CrPdAgO₄ (P4₁22, no. 91); r2SCAN+U; net moment 0.00 μB per atom
MnTiVS4 (Cm); DFT (r2SCAN); net moment 0.00 μB per atom
Co₃Mo₃C (Fd3̄m, no. 227); DFT (r2SCAN); net moment 0.83 μB per atom
Na9Li3Fe6(PO4)8 (R3); r2SCAN+U (remark: the magnetic order is undecided); net moment 0.00 μB per atom
stannite-type SnMnCu₂Se₄, +1% equibiaxial strain in (001); N12; net moment 0.58 μB per atom
Bi₂RhSr (P4/nmm, no. 129); r2SCAN+rVV10; net moment 0.10 μB per atom
La2NpZrN4 (P2/m); DFT (r2SCAN); net moment 0.00 μB per atom
PbNaTe (P3̄m1, no. 164); optB86b-vdW; net moment 0.00 μB per atom
Ir₂BiO₆ (P3̄1m, no. 162); DFT (r2SCAN); net moment 0.00 μB per atom
Cs2VW3O12 (R-3m); r2SCAN+U; net moment 0.06 μB per atom
AgCeFr₂Cl₆ (Fm3̄m, no. 225); r2SCAN+U; net moment 0.10 μB per atom
KMnBr3 (Pnma); r2SCAN+U+rVV10; net moment 0.00 μB per atom
Pt2Co5Ni3 (P3m1), at 10 GPa; BEEF-vdW; net moment 1.13 μB per atom
Pt₁₂Pd₃Ni (P4/mmm, no. 123); DFT (r2SCAN); net moment 0.27 μB per atom
AgSb₂O₆ (C2/m, no. 12); DFT (r2SCAN); net moment 0.00 μB per atom
TiLiCs₂F₆ (C2/m, no. 12); r2SCAN+U; net moment 0.10 μB per atom
HfSnO4 (Cmmm); r2SCAN+rVV10; net moment 0.00 μB per atom
Al₅RhCo (R3m, no. 160); DFT-PBEsol; net moment 0.07 μB per atom
AuSbF₂ (Cmcm, no. 63); r2SCAN+rVV10; net moment 0.00 μB per atom
Co2(AsO4)Cl (P21/m); r2SCAN+U; net moment 0.00 μB per atom
Co5Al (P4/mmm); rev-vdW-DF2; net moment 1.13 μB per atom
D019 Co₃W (P6₃/mmc, no. 194), -1% equibiaxial strain in (0001); r2SCAN+rVV10; net moment 0.42 μB per atom
Co₃MnHf₂ (R3̄m, no. 166); DFT (r2SCAN); net moment 0.91 μB per atom
CoAg₅ (P4/mmm, no. 123); DFT-PBEsol; net moment 0.00 μB per atom
Co₃FeGe (R3̄m, no. 166); DFT (r2SCAN); net moment 1.45 μB per atom
Lu₂NS (P6₃/mmc, no. 194); DFT (r2SCAN); net moment 0.00 μB per atom
Fe₃GeTe₂ (P6₃/mmc, no. 194); r2SCAN+D3(BJ); net moment 1.17 μB per atom [experiment: saturation moment per atom 0.7391 μB (2 K, vibrating-sample magnetometry)]
Ca2CoI6 (P-31m), at 1 GPa; MVS; net moment 0.33 μB per atom
Ni₃Pt₃Co, slab model of the (010) surface, thickness: approx. 7 Å, indexing: ordered cell, substitution: Ru for outermost Pt; DFT-PBEsol; net moment 0.76 μB per atom
Hf3NbC3N (Pm-3m); DFT (r2SCAN); net moment 0.00 μB per atom
Pu₃BiK₄O₁₂ (P1̄, no. 2); r2SCAN+U; net moment 0.00 μB per atom
Ni₂NaRb₃Cl₉ (P3̄m1, no. 164); r2SCAN+U+rVV10; net moment 0.20 μB per atom